First-principles data

formula & space group & system & functional & remark & result & expt. \\
\hline
Rh$_{2}$IrPt & R-3m, no. 166 & iridium-193 Mössbauer spectra & r2SCAN & - & isomeric shift of iridium referred to Ir metal 0.47 mm/s & - \\
Cd$_{2}$SbCl & I-42d, no. 122 & - & r2SCAN+rVV10 shifted to the HSE06 gap & - & static index of refraction (electronic only) 2.68; electronic contribution to the dielectric constant 7.21; index of refraction n for 589 nm light 3.03; zero-frequency electronic birefringence Δn(0) 0.269; refractive-index anisotropy at 589 nm 0.390; direct absorption edge (α = 1 μm⁻¹) 1.30 eV & - \\
Mg$_{3}$AgSb$_{3}$ & P3m1, no. 156 & - & r2SCAN+rVV10 & - & crystallographic density D$_{x}$ 5.11 g/cc; formation energy ΔE$_{cp}$ relative to the most competing phases 111 meV atom⁻¹; cohesion energy 2.67 eV atom⁻¹; Fermi-level density of states 0.31 per eV per atom & - \\
MnCo$_{2}$PtNi$_{4}$ & P4/mmm, no. 123 & - & LDA & - & average DOS within approximately ±0.2 eV of the Fermi level 1.650 states/eV per atom; electron spin polarization in an energy window around E$_{F}$ -18.76 %; largest local magnetic moment (spin contribution) 2.515 Bohr magnetons & - \\
K3TiS3 & Cmce & - & HSE06 & - & calculated lowest direct bandgap 1.96 eV & - \\
amorphous Ni$_{75}$Cu$_{17}$Si$_{8}$ & - & - & r2SCAN & a learned potential made the glass; some cells are partly ordered & harmonic specific heat at 100 K 0.236 J/g·K; harmonic specific heat at 150 K 0.319 J/g·K; harmonic specific heat at 200 K 0.362 J/g·K; harmonic specific heat at 250 K 0.386 J/g·K; harmonic specific heat at 300 K 0.400 J/g·K; harmonic specific heat at 400 K 0.416 J/g·K & - \\
Nd2MoO4(SeO3)2 & P-1 & at 600 K & r2SCAN & - & phonon frequency below which 50% of the heat is carried for a grain size of 100 nm 51 cm-1; phonon frequency below which 90% of the heat is carried for a grain size of 100 nm 221 cm-1 & - \\
Ag$_{3}$AuS$_{2}$ & R32, no. 155 & - & r2SCAN & - & volume 24 A^3/atom & Ag3AuS2 (P4132): volume 19.13 Å³/atom (diffraction) \\
Sc$_{6}$RhSn$_{2}$ & P-62m, no. 189 & - & r2SCAN & - & per-atom electron population of the occupied Sn(5p) states 3.4; barycentre of the filled part of the Sn 5p band referenced to the Fermi energy -2.52 eV & - \\
MgHg$_{4}$Se$_{3}$Te$_{2}$ & R3m, no. 160 & - & PET-MAD-S 1.6 (machine-learned potential) & metallic, and in good metals electrons carry most of the heat; the lattice part leaves out scattering by electrons, so may be too high & lowest optical phonon frequency at Γ (imaginary shown as negative) 15.46 cm-1; isotropic average of the lattice thermal conductivity tensor at 300 K 0.800 W/(m K); 300 K lattice thermal conductivity (LTC) transverse to the c axis 0.902 W/(m K); direction-averaged lattice contribution to the thermal conductivity at 300 K with every element isotopically pure 0.805 W/(m K) & - \\
YSc & Cm, no. 8 & - & r2SCAN & - & ω$_{p}$ 1.77 eV; root mean square (RMS) electron velocity on the Fermi surface 2.13 ×10⁵ m/s; ρ$_{0}$ × λ 34.7 ×10⁻¹⁶ Ω m²; ω$_{p}$,min 1.12 eV; ħω_p (max) 2.44 eV; ρλ product along the best axis 18.7 ×10⁻¹⁶ Ω m² & - \\
Ba$_{2}$Ga$_{6}$O$_{11}$ & Pnnm, no. 58 & carbon-for-oxygen substitution, site multiplicity 8, Wyckoff letter h, frac. coords 0.14 0.95 0.16 & HSE06 & further charges may be stable & (-2/-1) thermodynamic transition level above the valence band edge 4.04 eV; (-2/-1) thermodynamic transition level below the conduction band edge 0.50 eV & - \\
Zn$_{2}$SiO$_{4}$ phase II & - & oxygen-site vacancy, in the growth limit that most favours this defect & r2SCAN with HSE06 band edges & further charges may be stable & defect formation energy E^f for a mid-gap Fermi level 1.11 eV & - \\
LuFeC & P4$_{2}$/mmc, no. 131 & - & PBEsol & - & total magnetic moment per atom 0.0 Bohr magnetons per atom & - \\
cubic perovskite TlCaF$_{3}$ & - & - & HSE06+BSE & - & E$_{b}$^exc of the direct-exciton ground state 0.902 eV; E$_{X}$ (lowest bright state) 4.913 eV; strong optical absorption onset E$_{onset}$ at 10 μm⁻¹ 4.691 eV; optical reflectivity at a wavelength of 589 nm 8.796 %; index of refraction n for 589 nm light 1.843 & - \\
CuSnSbS$_{4}$ & Imma, no. 74 & - & r2SCAN & - & mean vibrational wavenumber of the Cu sublattice 108 cm-1; mean vibrational wavenumber of the Sn sublattice 118 cm-1; mean vibrational wavenumber of the Sb sublattice 106 cm-1; mean vibrational wavenumber of the S sublattice 219 cm-1 & - \\